First-principles data

Calculations on potassium thallium chloride (K2TlCl3) [C2/m] with r2SCAN+rVV10 yield a static relative permittivity of 15.2.

With PET-OMat-S (machine-learned potential), we obtain for CdCaC2O6 [R-3] a volume of 12.4 Å³/atom.

With DFT (r2SCAN), we obtain for Heusler Ni2HfAl [Fm-3m] a volume of 13.8 Å³/atom.

Calculations on Cs3LuCl6 [I4/m] with hybrid DFT (HSE06) yield a computed energy gap of 6.32 eV.

Calculations on strontium tin fluoride (SrSn3F8) [P4mm] with r2SCAN+rVV10 yield a total magnetic moment per atom of 0.00 μB/atom.

With DFT (r2SCAN), we obtain for iron oxide (FeO2) [Pbca] an E_form of -1.22 eV atom⁻¹.

Calculations on Na2Sr2PbO5 [C2/m] with DFT (r2SCAN) yield a mass per unit volume of 5.62 g/cm^3, a decomposition energy (negative if stable) of 44 meV atom⁻¹ and a cohesive energy of 4.32 eV atom⁻¹.

With r2SCAN+U+rVV10, we obtain for AgMnFeCl6 [R3] a mass per unit volume of 3.59 g/cm^3 and a decomposition energy (negative if stable) of 45 meV atom⁻¹.

Calculations on CsSnSb [P212121] with r2SCAN+rVV10 yield a mass per unit volume of 4.61 g/cm^3 and a cohesive energy of 2.75 eV atom⁻¹.

With DFT (PBE), we obtain for Cs2Cr7As6 [C2/m] a largest atom-resolved magnetic moment of 2.58 μ_B, a saturation magnetic polarisation J_s of 0.00 T, an absolute DOS spin polarization at E_F of 0.0 % and a ferromagnetic stabilization energy relative to the lowest competing magnetic order of -9 meV per magnetic atom.

With at 0 K, LDA, we obtain for NbBe7O9F [P2] a largest linear electro-optic coefficient at constant strain of 71.48 pm/V, a highest clamped EO figure of merit n³r of 695.0 pm/V and a highest ratio of constant-strain n³r to relative permittivity along the field of 20.34 pm/V.

Calculations on Zr3Si2OS3 [P4/nmm] with DFT (PBE) yield a mass per unit volume of 5.07 g/cm^3, a decomposition energy (negative if stable) of 17 meV atom⁻¹, a cohesive energy of 6.09 eV atom⁻¹ and a D(E_F) of 0.13 per eV per atom.

Calculations on Sr2IrNbO6 [C2/m] with hybrid DFT (HSE06) yield a computed min. direct gap of 2.76 eV.

With r2SCAN+rVV10, we obtain for LuOBr [P4/nmm] a volume of 19.4 Å³/atom. When it is measured, the volume is 19.73 Å³/atom (293 K, diffraction).

With DFT (r2SCAN), we obtain for LuNi4Sb [F-43m] a computed energy gap of 0.00 eV.

Calculations on potassium iron titanium oxide (KFeTi3O8) [Cm] with r2SCAN+U yield an E_form of -2.87 eV atom⁻¹.

Calculations on the Nb-Bi compound Nb7Bi [Pm-3] with DFT (r2SCAN) yield an E_form of -0.03 eV atom⁻¹.

Calculations on LiSbSi2O6 [Cc] with DFT (r2SCAN) yield a mass per unit volume of 3.09 g/cm^3, a decomposition energy (negative if stable) of 66 meV atom⁻¹ and a cohesive energy of 5.52 eV atom⁻¹.

With DFT (r2SCAN), we obtain for W5Mn2B13 [P-6m2] an E_form of -0.27 eV atom⁻¹.

Calculations on the (001) facet of potassium zirconium rhodium arsenide (KZrRh5As2) [P4/mmm] with DFT (PBE) yield a work function φ of 1.39 eV.

Calculations on Rb5TeCl3 [R3m] with DFT (r2SCAN) yield a mass per unit volume of 3.16 g/cm^3, a decomposition energy (negative if stable) of 77 meV atom⁻¹ and a cohesive energy of 2.91 eV atom⁻¹.

With r2SCAN (Freysoldt), we obtain for HfO2 containing a three-coordinate vacancy with Δμ(O) set to −4.5 eV an adiabatic detrapping energy of the first captured electron of 1.84 eV, an E_relax for the first trapped electron of 1.11 eV, an effective correlation energy U of 0.561 eV and a binding energy of 0.000 eV.

With r2SCAN+rVV10, we obtain for AgCs2BSe4 [P-1] a total magnetic moment per atom of 0.00 μB/atom.

With DFT (r2SCAN), we obtain for lutetium vanadium boride (LuV2B6) [P6/mmm] a shear modulus of 242.1 GPa and a Young's modulus E of 549 GPa.

Calculations on TiSiSe [P4/nmm] with DFT (LDA) yield a softest optical mode frequency at q = 0 (negative if unstable) of 143.6 cm-1.

With HSE06@PBE, we obtain for GaBNP [P3m1] a computed energy gap of 1.36 eV.

With DFT (PBEsol), we obtain for the Ru-Cu-Al compound Ru2CuAl [I-4m2] a volume of 13.0 Å³/atom.

Calculations on Bi2NiMnO6 [R3] with r2SCAN+U, at 0 K, by one route yield a spontaneous electric polarisation (P_s) of 78.9 μC cm⁻².

With DFT (r2SCAN), we obtain for CsAgTa2O6 [R3m] a volume of 13.4 Å³/atom.

With hybrid DFT (HSE06), we obtain for AgSiP [R3m] a total magnetic moment per atom of 0.00 μB/atom.

With PET-OMAD, anharmonic (SCPH), static frequency at 300 K (on a structure that the potential relaxed and DFT didn't), we obtain for cesium barium phosphide (CsBaP) [P4/nmm] (temperature: 300) a static frequency of the lowest Γ-point optical phonon at 300 K from SCPH with a machine-learned potential of 25 cm-1.

Calculations on MgNi2Sn [Fm-3m] with DFT (r2SCAN) yield a B_0 of 130 GPa.